DFT results

Formula, Space group, Case, Method, Result, experiment
AlGaO₃, "R32, #155", "point defect V_Ga, Δμ at the growth limit of lowest defect ΔH_f", r2SCAN with HSE06 band edges, formation energy ΔE_f with the Fermi level at the center of the bandgap 2.84 eV, -
W, Im-3m, -0.75% uniaxial strain along [111], r²SCAN, cell volume per atom 16 Å³/atom, "unstrained W (Im-3m): volume 15.85 Å³/atom (298 K, diffraction)"
Ba2CdO3, C2/c, on the lattice of Ba2ZnO3, r2SCAN+D3(BJ), mean electronic dielectric constant ε_∞ 4.281; static refractive index n(0) averaged over directions 2.069, -
In₂PbSn, "I-4m2, #119", "uniaxial strain ∥ [010]: +2%, transverse dimensions constant", r²SCAN, lowest Γ-point phonon frequency excluding acoustic modes (imaginary reported as negative) 42.53 cm⁻¹, -
BaTe₃Th, "Pnma, #62", temperature: 300, "Boltzmann equation in PET-MAD, on a structure that the potential relaxed and DFT didn't", "Tr(κ_L)/3 at 300 K (BTE, ML interatomic potential) 0.70 W/mK; κ_L along the highest-κ_L direction (BTE, MLIP, 300 K) 1.22 W/mK; smallest eigenvalue of κ_lat (ML potential, phonon BTE, T = 300 K) 0.43 W/mK; max/min LTC anisotropy at 300 K (MLIP-BTE) 2.85; mean phonon thermal conductivity κ_ph at 300 K for isotopically pure material (Boltzmann transport, machine-learned force field) 0.70 W/mK; MLIP-BTE average phonon linewidth normalized by frequency at 300 K 2.30 %", -
SrGeO3, P-1, "Er on Sr's site, site 2i at 0.42 0.85 0.34", r2SCAN with HSE06 band edges, number of unpaired spins in the +1 charge state (4f electrons not counted) 0.00; number of unpaired spins in the 0 charge state (4f electrons not counted) 1; number of unpaired spins in the -1 charge state (4f electrons not counted) 0.00, -
Ge3TeSe2, Pnma, -, r2SCAN+rVV10, density 5.49 g/cm^3; energy above the lowest-energy combination of other phases 48 meV per atom; cohesive energy (E_coh) 3.48 eV/atom, -
La9InSn2, P4/mmm, 119Sn Mössbauer spectrum, r²SCAN, tin isomer shift referenced to SnO₂ or CaSnO₃ 1.78 mm/s; electric quadrupole splitting at the tin nucleus -0.01 mm/s; electric field gradient V_zz at Sn 0.181 ×10²¹ V/m²; asymmetry parameter η of the Sn EFG tensor 0.00, -
LaOBr/WS₂ van der Waals heterostructure, -, -, HSE06 with r2SCAN's spin-orbit shift, calculated band gap E_g of WS₂ 2.04 eV; calculated band gap E_g of LaOBr 5.54 eV, -
Au2SiTe4, I-42m, -, r2SCAN+rVV10, unscreened plasma frequency 2.52 eV; root mean square (RMS) electron velocity on the Fermi surface 3.75 ×10⁵ m/s; ρλ 31.7 ×10⁻¹⁶ Ω m²; lowest Drude plasma frequency 2.33 eV; highest plasma frequency ω_p in any direction 2.87 eV; ρ × λ (best axis) 27.1 ×10⁻¹⁶ Ω m², -
Sr2Cu2ZnO2S2, I4/mmm, "neutral Sr vacancy, Sr-rich", r²SCAN, formation energy of the unrelaxed defect 6.04 eV; ΔM_tot 0.0 μ_B, -
Bi₂MgO₆Ti, "R3, #146", -, HSE06, calculated VBM–CBM gap 4.2 eV, -
ZnMnF4, C2/c, -, r2SCAN with spin–orbit coupling, magnetic anisotropy energy density 0.10 MJ/m³; magnetic anisotropy ΔE 0.045 meV per magnetic atom, -
Ga₂La, "P6/mmm, #191", -, r²SCAN, intensity reflection coefficient at 450 nm 47 %; intensity reflection coefficient at 550 nm 43 %; intensity reflection coefficient at 633 nm 44 %; intensity reflection coefficient at 650 nm 45 %, -
(100)-oriented MgPdSi surface, "P2₁/c, #14", "Pd-terminated, with MgSi beneath", r²SCAN, direction-averaged surface stress (tensile positive) 0.7 N/m, -
Cl₆Na₂RbSc, "C2, #5", -, r2SCAN+rVV10 shifted to the HSE06 gap, RI (long-wavelength limit) 1.58; electronic dielectric constant 2.51; real refractive index (589 nm) 1.61; optical anisotropy Δn in the long-wavelength limit 0.004; optical birefringence at 589 nm 0.005; constringence 38, -